{"formula": "Cu2BeSiTe4", "sg": "I-42m", "case": "Cu-on-Be antisite, in the growth that favours it most", "xc": "r2SCAN+rVV10 with HSE06 band edges", "E_f(q = 0, E_F = E_VBM) [eV]": 0.09, "E_f(q = -1, E_F = E_VBM) [eV]": 0.12}
{"formula": "Eu2Co2GeC", "sg": "Immm", "xc": "r2SCAN", "main component V_zz of the EFG tensor at C [×10²¹ V/m²]": -3.50, "quadrupole asymmetry parameter for carbon": 0.08}
{"formula": "CoNb2(P2O7)3", "sg": "P21/c", "xc": "r2SCAN+U", "magnetic moment [μ_B/atom]": 0.10}
{"formula": "Cu2CoSnS4", "sg": "Fmm2", "expt.": "Cu2CoSnS4 (I-42m): volume 19.63 Å³/atom (diffraction)", "xc": "MACE-MPA-0 (machine-learned potential)", "atomic volume [Å3/atom]": 19.5}
{"formula": "Li2AcV2O6", "sg": "Pmma", "xc": "r2SCAN", "formation energy per atom [eV/atom]": -2.80}
{"formula": "4H-SiC", "sg": "P63mc", "case": "Al on Si's site next to Mg on Si's site", "xc": "r2SCAN", "(0/-1) level relative to the valence band maximum [eV]": 0.36, "(-1/-2) level relative to the valence band maximum [eV]": 0.76, "(-2/-3) level relative to the valence band maximum [eV]": 1.50}
{"formula": "WMo2Se2S4", "sg": "P3m1", "case": "carriers: holes", "xc": "full matrix elements in PBEsol, on HSE06's bands", "μ_h from full matrix elements [cm2/V·s]": 780}
{"formula": "Eu2GeS4", "sg": "P21", "xc": "r2SCAN and HSE06", "max. longitudinal piezo coefficient e [C/m²]": 0.69, "longitudinal piezoelectric d constant maximised over direction [pC/N]": 13.9, "largest shear piezoelectric strain coefficient [pC/N]": 13.1, "magnitude of the hydrostatic piezoelectric coefficient d_h [pC/N]": 8.1, "largest longitudinal piezoelectric voltage constant [mV m/N]": 118, "max. coupling kt² [%]": 7.1}
{"formula": "Ni2CuAl", "sg": "I4/mmm", "case": "+1% biaxial strain in the (001) plane, other dimensions held", "xc": "LDA", "DOS near E_F (about ±0.2 eV) [states/eV per atom]": 0.314, "mean magnitude of the group velocity on the Fermi surface [10⁵ m/s]": 6.957, "strain energy E_s [meV atom⁻¹]": 2.861, "mean biaxial stress (tension positive) [GPa]": 4.154}
{"formula": "In3Al3P5As", "sg": "P3m1", "xc": "r2SCAN", "lowest zone-center optical phonon frequency (negative if imaginary) [cm-1]": 38.30, "lattice thermal conductivity at 300 K, averaged over x, y and z [W/m-K]": 24.21, "phonon thermal conductivity perpendicular to the c-axis at 300 K [W/m-K]": 30.53, "average lattice thermal conductivity of the isotopically pure crystal at 300 K [W/m-K]": 24.27}
{"formula": "Zr3Co2Ge3", "sg": "Cmcm", "xc": "r2SCAN", "closest Co–Ge contact distance [Å]": 2.32, "closest Zr–Ge contact distance [Å]": 2.72}
{"formula": "Ba3ZrSn2O9", "sg": "P-3m1", "case": "at 300 K", "xc": "r2SCAN", "3rd-order/2nd-order force ratio in percent for thermal displacements with classical statistics": 14, "percent 4-phonon contribution to τ⁻¹ of heat-carrying phonons": 11, "percentage contribution of tunneling to thermal conductivity": 8}
{"formula": "In4AlN5", "sg": "I-4m2", "xc": "HSE06", "a [Å]": 3.430, "length of lattice vector c [Å]": 24.33, "ρ_calc [g/cm3]": 6.456, "average nearest-neighbour interatomic distance [Å]": 2.085, "smallest interatomic separation [Å]": 1.947}
{"formula": "Zr3O3N2", "sg": "Cm", "case": "C-for-O substitution, site 2a at 0.55 0 0.01, in the growth that favours it most", "xc": "r2SCAN with HSE06 band edges", "remark": "further charges may be stable", "formation energy for E_F in the middle of the band gap [eV]": 3.48}
{"formula": "La3Pd4Al7", "sg": "C2/m", "xc": "r2SCAN", "R(450 nm) [%]": 54, "R(550 nm) [%]": 59, "R(633 nm) [%]": 62, "R(650 nm) [%]": 63}
{"formula": "Tl3TaS4", "sg": "I-43m", "expt.": "band gap 2.7 eV (optical absorption edge)", "xc": "vdW-DF2", "calculated band gap [eV]": 2.37}
{"formula": "MoTeSe", "sg": "P-3m1", "xc": "r2SCAN+rVV10", "closest Mo–Se contact distance [Å]": 2.55, "closest Mo–Te contact distance [Å]": 2.71}
{"formula": "Ba6Ag5Bi", "sg": "Immm", "xc": "r2SCAN", "reflection dip wavelength λ_dip [nm]": 550, "reflectance at the dip [%]": 37}
{"formula": "W2SiGe", "sg": "P2/m", "case": "on the lattice of Ti2SiGe", "xc": "WC", "calculated band gap [eV]": 0.00}
{"formula": "Sr3In2Bi4", "sg": "Pnnm", "xc": "r2SCAN+rVV10", "occupied Bi 6p band center relative to the Fermi level [eV]": -1.96}
{"formula": "CdZn5S4Te2", "sg": "R3", "xc": "vdW-DF-cx", "atomic volume [Å3/atom]": 23.0}
{"formula": "(C2H5N4)(NO3)", "sg": "Cc", "xc": "r2SCAN+rVV10", "elastic modulus c11 [GPa]": 44.8, "elastic modulus c12 [GPa]": 13.8, "elastic modulus c13 [GPa]": 13.2, "elastic modulus c22 [GPa]": 18.6, "elastic modulus c23 [GPa]": 17.3, "elastic modulus c33 [GPa]": 28.0}
{"formula": "Y2Co2In", "sg": "Cmmm", "xc": "r2SCAN", "plasma frequency anisotropy ω_p,mid/ω_p,max along the principal axes": 0.64, "solar-weighted absorptance of a planar surface [%]": 43, "luminous transmittance in daylight (10 nm film) [%]": 27, "−ε′/ε″ (633 nm)": 0.08, "reflectance (633 nm) [%]": 54, "reflectance contrast between polarisations at 633 nm [points]": 8}
{"formula": "Pd6Pt2Sn", "sg": "C2/m", "xc": "r2SCAN", "number of 4d electrons per palladium atom in filled states": 9.3, "occupied Pd 4d band center relative to the Fermi level [eV]": -2.62, "number of 5d electrons per platinum atom in filled states": 9.0, "occupied Pt 5d band center relative to the Fermi level [eV]": -3.02, "number of 5s electrons per tin atom in filled states": 1.3, "occupied Sn 5s band center relative to the Fermi level [eV]": -8.47}